First-principles data

With r2SCAN0, we obtain for rutile SnO2 [P4_2/mnm] (r2SCAN-optimized structure) a calculated bandgap of 4.03 eV. Experiment gives SnO2 (P42/mnm) a band gap of 3.8 eV (rutile, powder, UV-vis-NIR diffuse reflectance).
Calculations on Zr3NiIrPdAl3 [P-6] with DFT-r2SCAN yield a Ni NQCC (absolute value) of 14.0 MHz, a highest NQR transition frequency for Ni of 7.02 MHz, a zz component of the Pd electric-field-gradient tensor in its principal axis system of 15.8 ×10²¹ V/m², an EFG asymmetry parameter η at the Pd site of 0.00, a Pd NQCC (absolute value) of 252 MHz and a highest NQR transition frequency for Pd of 75.6 MHz.